First-principles data

According to r2SCAN+rVV10, orthorhombic ordered TlTe₀.₅S₁.₅ in Pnma, No. 62 has a volume of 32 Å³/atom. In the lab, it shows a volume of 27.41 Å³/atom (293 K, diffraction).